Simulation summary

Crystal & Symmetry & Case & Theory & Remark & Result & lab value \\
\hline
GePdSr & P213 & - & DFT (r2SCAN) & - & volume per atom 24.3 Å³ per atom & - \\
Ni2SnTe2 & P63/mmc & - & r2SCAN+rVV10 & - & Te-site Vzz -3.92 ×10²¹ V/m²; ηQ(Te) 0.00 & - \\
ordered PbZr0.75Ti0.25O3 & I4mm & - & DFT (r2SCAN) & has imaginary modes; without LO-TO splitting & maximum zone-center phonon frequency (no LO-TO splitting) 820 1/cm & - \\
Al3C3Lu & P63/mmc & - & DFT (r2SCAN) & - & Bader partial charge averaged over Lu sites 1.82 e; Bader partial charge averaged over Al sites 2.35 e; Bader partial charge averaged over C sites -2.96 e & - \\
Au3Ca3Ga2 & Cmcm & - & DFT (r2SCAN) & - & width of the photon-energy range with hyperbolic dispersion 0.00 eV; average imaginary part of the interband relative permittivity (800–2500 nm) 41 & - \\
TeZr & P-6m2 & - & SCAN & - & enthalpy of formation -1.01 eV atom⁻¹ & - \\
Ag2MgSe4Sn & I-42m & electrons & r2SCAN with spin–orbit coupling & The undoped crystal's own electrons and holes change the coefficient by 10 μV/K or more up to 10¹⁸ per cm³ at 600 K and up to 10¹⁹ at 900 K, and the second set's often at heavier doping and lower temperature too. Those values hang on the gap, and on giving electrons and holes the same relaxation time. r2SCAN usually makes a gap too narrow. HSE06 gives these bands a gap of 0.97 eV & (PF/τ)_max (300 K) 1.2 ×10¹⁰ W/(m K² s); (PF/τ)_max (600 K) 3.4 ×10¹⁰ W/(m K² s); (PF/τ)_max (900 K) 9.3 ×10¹⁰ W/(m K² s) & - \\
Cs3F6Mn & I4/mmm & - & r2SCAN+U shifted to the HSE06 gap & - & direct absorption onset at α = 1 μm⁻¹ 3.64 eV; computed absorption onset energy minus bandgap 0.18 eV; direct absorption onset at α = 10 μm⁻¹ 6.94 eV; direct optical absorption coefficient α at λ = 589 nm 0.00 per μm; ideal PCE at 0.5 μm absorber thickness (direct transitions only) 0.5 % & - \\
AgF4Hg & I4/mcm & at 300 K & DFT (r2SCAN) & - & Λ_median of heat-carrying phonons 15 nm; median vg of heat-carrying phonons 1.8 km s⁻¹; median lifetime of heat-carrying phonons 7.2 ps & - \\
Ir3Mg5 & Cmmm & - & DFT (r2SCAN) & - & plasma frequency 4.50 eV; square root of the mean-square Fermi velocity 6.77 ×10⁵ m/s; product of resistivity and mean free path 17.6 ×10⁻¹⁶ Ω m²; smallest principal plasma frequency 3.13 eV; maximum plasma frequency 5.08 eV; electrical resistivity times electron mean free path (ρ·λ) for transport along the best axis 13.6 ×10⁻¹⁶ Ω m² & - \\
CsInO2 & I-42d & - & r2SCAN+rVV10 & - & shear modulus μ 18 GPa; Young's modulus 49 GPa & - \\
CuRbTe3Zr & P21/m & - & r2SCAN+rVV10 & - & computed smallest valence-to-conduction band separation at the same k-point 0.19 eV; computed band gap in the presence of spin-orbit coupling 0.00 eV & - \\
ClSeY & Pmmn & - & MACE-MPA-0+D3(BJ) (machine-learned potential) & - & lowest ω_opt(Γ) (< 0 if imaginary) 51.73 1/cm & - \\
Al2Co2Y & I4/mmm & - & DFT (r2SCAN) & - & Bader partial charge averaged over Y sites 1.72 e; Bader partial charge averaged over Co sites -2.19 e; Bader partial charge averaged over Al sites 1.33 e & - \\
MgCd3Se4 & P-43m & - & r2SCAN+rVV10 & - & pressure coefficient dω/dp of the highest optical phonon 9.5 cm-1/GPa; Grüneisen parameter γi of the highest-wavenumber mode 1.79; minimum mode Grüneisen parameter γ_min (ω ≥ 50 cm-1) -2.7; volumetric elastic modulus 53 GPa & - \\
LaRu2Ge2 & I4/mmm & - & DFT (r2SCAN) & - & mean αL (1000 K) 8.7 10⁻⁶/K; mean αL (1300 K) 8.8 10⁻⁶/K & - \\
GaRu4Zr3 & R-3m & substitutional indium impurity at the gallium site (In_Ga), 1 in 4 & hybrid DFT (HSE06) & - & DOS within ~0.4 eV of EF 0.319 states/eV per atom & - \\
TiFe6Al & P4/mmm & - & DFT (r2SCAN) & - & Al NQCC (absolute value) 0.509 MHz; highest pure quadrupole resonance frequency of aluminum 0.153 MHz & - \\
AgCaPtSr & Amm2 & - & DFT (r2SCAN) & - & Ca NQCC (absolute value) 1.40 MHz; highest pure quadrupole resonance frequency of calcium 0.292 MHz; Ag-site Vzz 9.06 ×10²¹ V/m²; ηQ(Ag) 0.20 & - \\
CuInTe2(110) & I-42d & - & HSE06, as a correction to r2SCAN+rVV10 & - & surface IP (HSE06) 5.15 eV; surface electron affinity χ calculated with HSE06 4.13 eV & - \\
Br6GeHgRb2 & R-3 & - & r2SCAN with spin–orbit coupling & - & SOC-corrected r2SCAN band gap 0.56 eV & - \\
AuCuSn & I4/mmm & +1.5% biaxial strain in the (001) plane & hybrid DFT (HSE06) & - & computed Eg 0.00 eV & - \\
NbO6TaV & Cm & spins parallel & DFT (PBEsol) & - & maximum local spin moment 2.430 Bohr magnetons & - \\
BrCdSb & P21/m & on the lattice of CdSbI & PET-OMAD-S+D3(BJ) (machine-learned potential) & - & lowest ω_opt(Γ) (< 0 if imaginary) 24.47 1/cm & - \\
V6Cr2Mo3In & Immm & - & DFT (PBEsol) & - & volume per atom 13.7 Å³ per atom & - \\
BaSrZrO4 & I4mm & - & DFT (r2SCAN) & - & Fröhlich α (electrons) 3.88; electron polaron stabilization energy 192 meV; mean LO phonon frequency ωLO 48 meV & - \\
BeSb4Zn & P41 & temperature: 300 & derived from AMSET without the carriers' screening of phonons (r2SCAN's bands fitted to HSE06's, with spin-orbit coupling), and from the phonons' Boltzmann equation (r2SCAN) & - & n-type zT_max at 600 K with κ_lat extrapolated from 300 K 1.04 & - \\
Ag2O3Si & P212121 & - & DFT (r2SCAN) & - & C44 26.4 GPa; C55 24.2 GPa; C66 22.6 GPa & - \\
GaAlN2 & P3m1 & - & DFT (r2SCAN) & - & ion-clamped dielectric constant 4.76; vibrational part of the static dielectric constant 4.20; refraction index 2.18; birefringence 0.031; optical reflectivity at photon energies below Eg 0.138; optical polarizability 5.79 Å³ per formula unit & Al0.5Ga0.5N (alloy, P63mc): electronic permittivity = 4.4 (film, in the basal plane, infrared ellipsometry) \\
Hf2RhIr & Pmmn & - & DFT (r2SCAN) & - & Hf 5d partial density of states at the Fermi level per eV per Hf atom 0.67; Rh 4d partial density of states at the Fermi level per eV per Rh atom 0.53; Ir 5d partial density of states at the Fermi level per eV per Ir atom 0.37 & - \\
CuF6Ir(010) & P-1 & F termination above 2 F, from the bulk band edges & DFT (r2SCAN) & - & surface ionization energy 7.60 eV & - \\
Ba2BiNbO6 & C2/m & substitutional zinc impurity at the bismuth site (Zn_Bi), 1 in 4 & DFT (PBEsol) & - & substitutional energy 0.23 eV & - \\